First-principles data

Crystal	Space group	System	Theory	Result	measured
Li2Ca2(CO3)3	C2	-	r²SCAN	formation energy from the elements -2.27 eV per atom	-
ordered In₀.₅Sc₀.₅N	P3m1	-	GGA-PBEsol	calculated lowest direct band-gap energy E_dir 1.440 eV	-
AlScO₃	P3m1	-	LDA	effective mass of electrons 0.45 m0	-
ordered Mg₀.₅Zn₀.₅O	P3m1	under biaxial strain of -1% in the (0001) plane	GGA-PBEsol	lattice strain perpendicular to the (0001) planes 1.138 %	-
RhTe₄	P2₁/c	-	r²SCAN+rVV10	crystallographic density D_x 7.37 g cm⁻³; E_hull (compound itself excluded from the hull) 50 meV atom⁻¹; cohesive energy per atom 3.42 eV per atom; D(E_F) 0.30 per eV per atom	-
Na₃YCl₆	C2	-	r²SCAN+rVV10	magnetic moment per atom 0.00 μB per atom	-
KMgPO₄	Pna2₁	-	r²SCAN+rVV10	frequency of the lowest-lying optic mode at the zone centre 65 cm⁻¹; highest zone-centre phonon wavenumber with the longitudinal-optical (LO) correction 1164 cm⁻¹	-
WRh₂Zn	Fm3̄m	-	r²SCAN	formation energy from the elements -0.11 eV per atom	-
MoCuBeB2	I-4m2	-	r²SCAN	crystallographic density D_x 7.06 g cm⁻³; E_hull (compound itself excluded from the hull) 127 meV atom⁻¹; cohesive energy per atom 5.32 eV per atom; D(E_F) 0.35 per eV per atom	-
LiTl₂ScF₆	P3̄m1	-	r²SCAN	crystallographic density D_x 5.94 g cm⁻³; E_hull (compound itself excluded from the hull) 61 meV atom⁻¹; cohesive energy per atom 4.57 eV per atom	-
URuGa2	Cmcm	-	r²SCAN	formation energy from the elements -0.47 eV per atom	-
Y2MgSn2	P4/mbm	wavelength: 300, thickness: 10	PBE, from the optical spectrum	Drude plasma energy ħω_p 2.65 eV	-
Li₂HgO₂	I4/mmm	-	HSE06	calculated direct gap E_g^dir 4.53 eV	-
KCaBi	Pnma	-	r²SCAN with spin-orbit coupling	valence-band-edge spin splitting calculated with r²SCAN 0.000 meV; Rashba parameter at the VBM (r2SCAN) 0.00 eV Å; r²SCAN spin-splitting energy ΔE at the CBM 0.000 meV; Rashba parameter at the conduction band minimum (r2SCAN) 0.00 eV Å; valley splitting Δ_v of the valence band edge at the r²SCAN level 0.000 meV	-
KNa₂B₃O₆	C2/c	-	r²SCAN	calculated direct gap E_g^dir 4.82 eV	-
trirutile MgSb₂O₆	-	-	HSE06	calculated direct gap E_g^dir 3.20 eV	band gap = 4.05 eV (powder, UV-vis diffuse reflectance)
4H-ZnS	P63mc	Ga substituting for Zn (site 2 of 2), 6.25% Ga	revPBE	calculated largest energy gap near the Fermi level 1.675 eV; calculated occupied-unoccupied gap 0.000 eV	undoped ZnS (4H, P63mc): band gap = 3.85 eV
Sr₂Au₂GeSi	P6̄m2	-	r²SCAN	crystallographic density D_x 7.43 g cm⁻³; cohesive energy per atom 3.88 eV per atom; D(E_F) 0.498 per eV per atom	-
B₂NP	Cm	ε_[010] = +1.5%, uniaxial	r²SCAN+D3(BJ)	mean atomic volume 9.7 Å³ per atom	-
Sr₂MnTcO₆	P3̄m1	-	r²SCAN+U	formation energy from the elements -2.48 eV per atom	-
Ba2CoTeO6	I4/mmm	-	r²SCAN	magnetic moment per atom 0.00 μB per atom	-
BaCdTi₂O₆	R3	-	r²SCAN	mean atomic volume 12.2 Å³ per atom	-
alpha-SnO	-	atomically thin sheet, thickness of 4 layers	PBE+D3(BJ)	cleaving energy 0.58 J m⁻²	-
LiAlSi	F-43m	-2% biaxial strain in the (110) plane	MACE-MPA-0 (machine-learned potential)	energy difference ΔE with respect to the unstrained lattice 6.065 meV atom⁻¹; ⟨σ_∥⟩ (tension positive) -2.924 GPa	-